DFT results

crystal; space group; functional; result; experimental value
rhombohedral Zn2Ga2O5; R3m; r2SCAN meta-GGA; "strongest Raman line 651 cm-1; strongest Raman line percent of area 39; strongest Raman line efficiency 26 ×10⁻⁹ per cm per sr; total Raman efficiency 66 ×10⁻⁹ per cm per sr; mean electronic permittivity 4.05"; -
monoclinic CaSbF5; Cc; r2SCAN meta-GGA; "strongest Raman line 427 cm-1; strongest Raman line percent of area 11; strongest Raman line efficiency 11 ×10⁻⁹ per cm per sr; total Raman efficiency 97 ×10⁻⁹ per cm per sr; mean electronic permittivity 2.34"; -
orthorhombic Cd4TeSe3; Pmm2; r²SCAN+rVV10 and r²SCAN; "strongest Raman line 105 cm-1; strongest Raman line percent of area 27; strongest Raman line efficiency 180 ×10⁻⁹ per cm per sr; total Raman efficiency 650 ×10⁻⁹ per cm per sr; mean electronic permittivity 6.85"; -
tetragonal Zn2GeSe4; I-42m; r2SCAN meta-GGA; "strongest Raman line 207 cm-1; strongest Raman line percent of area 42; strongest Raman line efficiency 2500 ×10⁻⁹ per cm per sr; total Raman efficiency 6000 ×10⁻⁹ per cm per sr; mean electronic permittivity 6.70"; -
hexagonal NiO2; P6_3mc; r²SCAN+U+rVV10 and r²SCAN+U and r²SCAN; "strongest Raman line 604 cm-1; strongest Raman line percent of area 54; strongest Raman line efficiency 3700 ×10⁻⁹ per cm per sr; total Raman efficiency 6800 ×10⁻⁹ per cm per sr; mean electronic permittivity 9.70"; -
3R-WSe2; -; r²SCAN+rVV10 and r²SCAN; "strongest Raman line 255 cm-1; strongest Raman line percent of area 75; strongest Raman line efficiency 2800 ×10⁻⁹ per cm per sr; total Raman efficiency 3800 ×10⁻⁹ per cm per sr; mean electronic permittivity 11.69"; -
CaTeO4; Pbcn; r2SCAN meta-GGA; "strongest Raman line 791 cm-1; strongest Raman line percent of area 36; strongest Raman line efficiency 220 ×10⁻⁹ per cm per sr; total Raman efficiency 610 ×10⁻⁹ per cm per sr; mean electronic permittivity 3.26"; -
tetragonal SrSiP2; I-42d; r2SCAN meta-GGA; "strongest Raman line 218 cm-1; strongest Raman line percent of area 26; strongest Raman line efficiency 760 ×10⁻⁹ per cm per sr; total Raman efficiency 3000 ×10⁻⁹ per cm per sr; mean electronic permittivity 8.50"; -
monoclinic Be2Si2AsP3; C2; r2SCAN meta-GGA; "strongest Raman line 315 cm-1; strongest Raman line percent of area 19; strongest Raman line efficiency 960 ×10⁻⁹ per cm per sr; total Raman efficiency 5100 ×10⁻⁹ per cm per sr; mean electronic permittivity 8.94"; -
orthorhombic HgZn3Te4; Pmn2_1; r²SCAN+rVV10 and r²SCAN; "strongest Raman line 127 cm-1; strongest Raman line percent of area 28; strongest Raman line efficiency 610 ×10⁻⁹ per cm per sr; total Raman efficiency 2200 ×10⁻⁹ per cm per sr; mean electronic permittivity 8.55"; -
orthorhombic LaY2TaO7; Cmcm; r2SCAN meta-GGA; "strongest Raman line 356 cm-1; strongest Raman line percent of area 22; strongest Raman line efficiency 110 ×10⁻⁹ per cm per sr; total Raman efficiency 520 ×10⁻⁹ per cm per sr; mean electronic permittivity 4.29"; -
TiTa(PO4)3; R3c; r2SCAN meta-GGA; "strongest Raman line 1003 cm-1; strongest Raman line percent of area 17; strongest Raman line efficiency 130 ×10⁻⁹ per cm per sr; total Raman efficiency 770 ×10⁻⁹ per cm per sr; mean electronic permittivity 3.33"; -
delafossite YCuO2; R-3m; r2SCAN meta-GGA; "strongest Raman line 372 cm-1; strongest Raman line percent of area 72; strongest Raman line efficiency 83 ×10⁻⁹ per cm per sr; total Raman efficiency 120 ×10⁻⁹ per cm per sr; mean electronic permittivity 4.63"; -
hexagonal NaSb3F10; P6_3; r2SCAN meta-GGA; "strongest Raman line 451 cm-1; strongest Raman line percent of area 16; strongest Raman line efficiency 53 ×10⁻⁹ per cm per sr; total Raman efficiency 330 ×10⁻⁹ per cm per sr; mean electronic permittivity 2.53"; -
hexagonal Na6WP4; P6_3mc; r2SCAN meta-GGA; "strongest Raman line 165 cm-1; strongest Raman line percent of area 23; strongest Raman line efficiency 780 ×10⁻⁹ per cm per sr; total Raman efficiency 3400 ×10⁻⁹ per cm per sr; mean electronic permittivity 5.68"; -
orthorhombic KSr(BH4)3; Pna2_1; r2SCAN meta-GGA; "strongest Raman line 2367 cm-1; strongest Raman line percent of area 35; strongest Raman line efficiency 190 ×10⁻⁹ per cm per sr; total Raman efficiency 540 ×10⁻⁹ per cm per sr; mean electronic permittivity 2.47"; -
L21 Fe2TiAl; -; r2SCAN meta-GGA; strongest Raman line 239 cm-1; -
monoclinic Zn2TeS; Cm; r2SCAN meta-GGA; "strongest Raman line 160 cm-1; strongest Raman line percent of area 26; strongest Raman line efficiency 210 ×10⁻⁹ per cm per sr; total Raman efficiency 800 ×10⁻⁹ per cm per sr; mean electronic permittivity 6.77"; -
GeO2; Cc; r2SCAN meta-GGA; "strongest Raman line 388 cm-1; strongest Raman line percent of area 67; strongest Raman line efficiency 210 ×10⁻⁹ per cm per sr; total Raman efficiency 320 ×10⁻⁹ per cm per sr; mean electronic permittivity 2.61"; GeO2 (P42/mnm): electronic permittivity = 4.1 (in the basal plane)
Sr5Ag2O8; I4/mmm; r2SCAN meta-GGA; "strongest Raman line 556 cm-1; strongest Raman line percent of area 69; strongest Raman line efficiency 2000 ×10⁻⁹ per cm per sr; total Raman efficiency 2900 ×10⁻⁹ per cm per sr; mean electronic permittivity 4.54"; -
stannite Cu2ZnSiS4; I-42m; r2SCAN meta-GGA; "strongest Raman line 282 cm-1; strongest Raman line percent of area 40; strongest Raman line efficiency 1700 ×10⁻⁹ per cm per sr; total Raman efficiency 4300 ×10⁻⁹ per cm per sr; mean electronic permittivity 6.76"; -
orthorhombic YAlGeO5; Pbam; r2SCAN meta-GGA; "strongest Raman line 732 cm-1; strongest Raman line percent of area 25; strongest Raman line efficiency 54 ×10⁻⁹ per cm per sr; total Raman efficiency 220 ×10⁻⁹ per cm per sr; mean electronic permittivity 3.65"; -
monoclinic CsNdP4O12; P2_1; r2SCAN meta-GGA; "strongest Raman line 1183 cm-1; strongest Raman line percent of area 19; strongest Raman line efficiency 34 ×10⁻⁹ per cm per sr; total Raman efficiency 180 ×10⁻⁹ per cm per sr; mean electronic permittivity 2.44"; -
monoclinic K2Se2O7; C2/c; r2SCAN meta-GGA; "strongest Raman line 901 cm-1; strongest Raman line percent of area 31; strongest Raman line efficiency 150 ×10⁻⁹ per cm per sr; total Raman efficiency 480 ×10⁻⁹ per cm per sr; mean electronic permittivity 2.50"; -
monoclinic LaS2; -; r2SCAN meta-GGA; "strongest Raman line 421 cm-1; strongest Raman line percent of area 47; strongest Raman line efficiency 9200 ×10⁻⁹ per cm per sr; total Raman efficiency 19000 ×10⁻⁹ per cm per sr; mean electronic permittivity 7.59"; -
monoclinic BiBO3; P2_1/c; r2SCAN meta-GGA; "strongest Raman line 88 cm-1; strongest Raman line percent of area 21; strongest Raman line efficiency 360 ×10⁻⁹ per cm per sr; total Raman efficiency 1700 ×10⁻⁹ per cm per sr; mean electronic permittivity 4.20"; -
ZnAl2TeSe3; P1; r²SCAN+rVV10 and r²SCAN; "strongest Raman line 136 cm-1; strongest Raman line percent of area 33; strongest Raman line efficiency 1000 ×10⁻⁹ per cm per sr; total Raman efficiency 3000 ×10⁻⁹ per cm per sr; mean electronic permittivity 6.14"; -
tetragonal InSnO2F; P4mm; r²SCAN+rVV10 and r²SCAN; "strongest Raman line 181 cm-1; strongest Raman line percent of area 51; strongest Raman line efficiency 370 ×10⁻⁹ per cm per sr; total Raman efficiency 730 ×10⁻⁹ per cm per sr; mean electronic permittivity 4.49"; -
SrZn2O3; Immm; r2SCAN meta-GGA; "strongest Raman line 383 cm-1; strongest Raman line percent of area 55; strongest Raman line efficiency 29 ×10⁻⁹ per cm per sr; total Raman efficiency 52 ×10⁻⁹ per cm per sr; mean electronic permittivity 4.14"; -
monoclinic SbBO3; Cc; r²SCAN+rVV10 and r²SCAN; "strongest Raman line 354 cm-1; strongest Raman line percent of area 32; strongest Raman line efficiency 170 ×10⁻⁹ per cm per sr; total Raman efficiency 520 ×10⁻⁹ per cm per sr; mean electronic permittivity 3.58"; -
orthorhombic BaCaO2; Pnma; r2SCAN meta-GGA; "strongest Raman line 110 cm-1; strongest Raman line percent of area 19; strongest Raman line efficiency 24 ×10⁻⁹ per cm per sr; total Raman efficiency 130 ×10⁻⁹ per cm per sr; mean electronic permittivity 3.79"; -
pyrochlore Nd2Sn2O7; -; r2SCAN meta-GGA; "strongest Raman line 309 cm-1; mean electronic permittivity 4.16"; -